Computed values

Experiment gives CdS (phase not stated) a zone-centre LO phonon of 37.9 meV (mode labelled Gamma15).
Q: What does r²SCAN and r²SCAN+rVV10 give for cadmium monosulfide (No. 160)?
A: The max. polar LO freq. is 301 1/cm.

Q: What does r²SCAN give for RbLuO2 (No. 166)?
A: The phonon free energy F_ph(50 K) is 45 meV per atom, the phonon free energy F_ph(100 K) is 42 meV per atom, the phonon free energy F_ph(200 K) is 27 meV per atom, the phonon free energy F_ph(298 K) is 3 meV per atom, the phonon free energy F_ph(600 K) is -112 meV per atom and the phonon free energy F_ph(1000 K) is -321 meV per atom.

Task: estimate the r²SCAN result for Mg2NbCo5B2 (No. 127).
Answer: largest sphere-integrated spin magnetic moment 0.64 Bohr magnetons and energy of the lowest competing magnetic order relative to the lowest altermagnetic order -0.5 meV per magnetic atom

Task: estimate the r²SCAN result for Ca2Ni4RhSb3 (No. 115).
Answer: B_0 100 GPa

Task: estimate the r²SCAN and r²SCAN+rVV10 result for α-Hg3S2Cl2 (I213).
Answer: largest electro-optic tensor element r_ij 2.91 pm/V, maximum electro-optic figure of merit n³r 31.8 pm/V, maximum electro-optic figure of merit n³r/ε (ε along the field) 2.52 pm/V and real part of the refractive index 2.221

Task: estimate the r²SCAN+U result for Sc2Cr2O7 (No. 12).
Answer: hull distance 71 meV per atom and ρ 3.69 g/cc

Task: estimate the r²SCAN result for Ni3Zn2Ga (No. 123).
Answer: imaginary part of the dielectric constant due to interband transitions at 0.5 eV 50, imaginary part of the dielectric constant due to interband transitions at 0.75 eV 21, imaginary part of the dielectric constant due to interband transitions at 1 eV 16, imaginary part of the dielectric constant due to interband transitions at 1.25 eV 15, imaginary part of the dielectric constant due to interband transitions at 1.5 eV 15 and imaginary part of the dielectric constant due to interband transitions at 2 eV 12

Q: What does r²SCAN+rVV10 give for magnesium orthotellurate (No. 146)?
A: The modulus of rigidity (G) is 90 GPa and the Young's modulus is 225 GPa.

Task: estimate the HSE06 result for WCo (No. 2).
Answer: calculated bandgap 0.00 eV

Q: What does r²SCAN give for Sr3(Se2O5)(SeO3)Cl2 (No. 62)?
A: The occupation n_4p per Se atom is 2.1, the centre of gravity of the occupied Se 4p states with respect to the top of the valence band is -4.79 eV, the occupation n_3p per Cl atom is 5.8, the centre of gravity of the occupied Cl 3p states with respect to the top of the valence band is -1.07 eV, the occupation n_2p per O atom is 5.0 and the centre of gravity of the occupied O 2p states with respect to the top of the valence band is -2.51 eV.

Task: estimate the r²SCAN result for Pd5BiTe (No. 123).
Answer: modulus of rigidity (G) 19.2 GPa, Young's modulus 54.9 GPa, Poisson's ratio 0.43, ρ 11.2 g/cc, K 125 GPa and universal anisotropy 3.3

Task: estimate the r²SCAN result for La8CO4N3 (No. 166).
Answer: occupation n_2p per O atom 4.8, normalized first moment of the occupied O 2p projected density of states about E_F -4.76 eV, occupation n_2p per N atom 4.0 and normalized first moment of the occupied N 2p projected density of states about E_F -2.73 eV

Q: What does r²SCAN give for InGaCrAlO6 (No. 146)?
A: The Voigt-Reuss-Hill Poisson ratio ν_VRH is 0.284, the longitudinal wave velocity of the polycrystalline aggregate is 7.825 km/s, the polycrystalline transverse sound velocity is 4.294 km/s and the Debye characteristic temperature from elastic data is 661.5 K.

Task: estimate the r²SCAN+rVV10 result for hafnium nitride iodide (No. 166).
Answer: principal component of the electric field gradient at the hafnium site 3.02 ×10²¹ V/m², η_Q(Hf) 0.00, Hf NQCC (absolute value) 246 MHz, highest zero-field quadrupole resonance frequency of the Hf nuclei 52.8 MHz, principal component of the electric field gradient at the nitrogen site -1.43 ×10²¹ V/m² and η_Q(N) 0.00

Task: estimate the r²SCAN result for BaYMn4P4 (P4/mmm) (remark: doubtful).
Answer: ΔE_f -0.91 eV/atom

Q: What does r²SCAN shifted to the HSE06 gap give for Cs3YF7 (No. 8)?
A: The lowest photon energy with direct absorption coefficient α_dir ≥ 1 μm⁻¹ is 3.06 eV, the calculated E_onset − E_g is 0.06 eV, the lowest photon energy with direct absorption coefficient α_dir ≥ 10 μm⁻¹ is 3.36 eV, the α at 589 nm (direct transitions only) is 0.00 per μm and the theoretical maximum power conversion efficiency of a 0.5 μm thick solar cell from direct absorption is 3.6 %.

Q: What does HSE06 give for LaAl2C2 (No. 164) (remark: without LO-TO splitting)?
A: The top zone-centre optical mode is 599 1/cm.

Task: estimate the r²SCAN+rVV10 result for the (100) surface plane of CrTeSe4 (No. 10) (outermost layer Se, subsurface Se and CrTe).
Answer: E_vac − E_F 5.72 eV

In the lab, unstrained RuB2 (Pmmn) shows a volume of 8.97 Å³/atom (diffraction).
Q: What does PET-OMAD-S (machine-learned potential) give for ReB2-type RuB2 (P63/mmc) (+2% uniaxial strain along [0001])?
A: The cell volume per atom is 8.8 A^3/atom.

Task: estimate the Boltzmann equation in r²SCAN result for CdGa4As4Se (No. 160).
Answer: wave-like tunneling fraction of the lattice thermal conductivity at 300 K from the Boltzmann transport equation with r2SCAN 1.09 %, max/min LTC anisotropy at 300 K (DFT-r2SCAN + BTE) 2.46, lowest directional κ_L at 300 K (r2SCAN, phonon BTE) 5.89 W m-1 K-1, mean relative spectral width of the phonon modes at 300 K from Boltzmann transport theory at the r²SCAN level 0.83 % and average lattice thermal conductivity at 300 K from the Boltzmann transport equation with r2SCAN 11.64 W m-1 K-1

Task: estimate the r²SCAN result for Y2P4O13 (No. 20).
Answer: second-order elastic constant C11 154 GPa, second-order elastic constant C12 22.2 GPa, second-order elastic constant C13 30.2 GPa, second-order elastic constant C22 136 GPa, second-order elastic constant C23 67.0 GPa and second-order elastic constant C33 162 GPa

Q: What does HSE06+SOC give for Si0.46875Ge0.53125/Si0.28125Ge0.71875 on Ge(001)?
A: The conduction band offset (Si0.28125Ge0.71875 relative to Si0.46875Ge0.53125) is 0.194 eV, the valence band offset (Si0.46875Ge0.53125 relative to Si0.28125Ge0.71875) is -0.101 eV, the calculated band gap of Si0.46875Ge0.53125 is 0.681 eV and the calculated band gap of Si0.28125Ge0.71875 is 0.774 eV.

Task: estimate the the study of a defect (r²SCAN, against HSE06's band edges) result for Fe(i) in wurtzite cadmium(II) selenide (No. 186).
Answer: formation energy of the defect with the Fermi level at mid-gap, under growth conditions that favour it 1.27 eV and interstitial formation energy at mid-gap (elemental reference) 1.27 eV

Task: estimate the r²SCAN result for MnIn4SnS8 (No. 160) (remark: without LO-TO splitting).
Answer: top zone-centre optical mode 326 1/cm

Q: What does r²SCAN give for BaYF5 (C2/c)?
A: The max. phonon frequency is 503 1/cm, the maximum ω_LO(Γ) is 503 1/cm, the average phonon frequency is 233 1/cm, the Debye temp. (from avg. phonon frequency) is 446 K, the widest gap in the phonon density of states is 0 1/cm and the zero-point energy (ZPE) is 43.3 meV per atom.

In the lab, unstrained SnSe (Fm-3m) shows a volume of 27.27 Å³/atom (diffraction).
Q: What does PET-OMat-S (machine-learned potential) give for rocksalt stannous selenide (No. 225) (uniaxial [111] strain of -3%)?
A: The cell volume per atom is 27.6 A^3/atom.

Q: What does r²SCAN+rVV10 give for CsLi2Br3 (No. 71)?
A: The d_NN(Li–Br) is 2.52 Å and the d_NN(Cs–Br) is 3.63 Å.

Task: estimate the r²SCAN result for GaAl3O6 (No. 148).
Answer: occupation n_4s per Ga atom 0.5, centre of gravity of the occupied Ga 4s states with respect to the top of the valence band -5.75 eV, occupation n_4p per Ga atom 0.8, centre of gravity of the occupied Ga 4p states with respect to the top of the valence band -3.71 eV, occupation n_3p per Al atom 0.7 and centre of gravity of the occupied Al 3p states with respect to the top of the valence band -3.62 eV

Task: estimate the r²SCAN result for Pt5Cu6Au (No. 65).
Answer: imaginary part of the dielectric constant due to interband transitions at 3 eV 12 and imaginary part of the dielectric constant due to interband transitions at 5 eV 5.2

Q: What does r²SCAN give for Ba2Nb2O5 (No. 139)?
A: The net magnetic moment μ is 0.00 μB/atom.

Task: estimate the r²SCAN result for the (101) surface plane of Y5Cu3 (No. 123) (outermost layer Cu, subsurface Y).
Answer: E_vac − E_F 3.52 eV

Q: What does r²SCAN give for Ca2Ni6SiC (No. 166)?
A: The net magnetic moment μ is 0.00 μB/atom.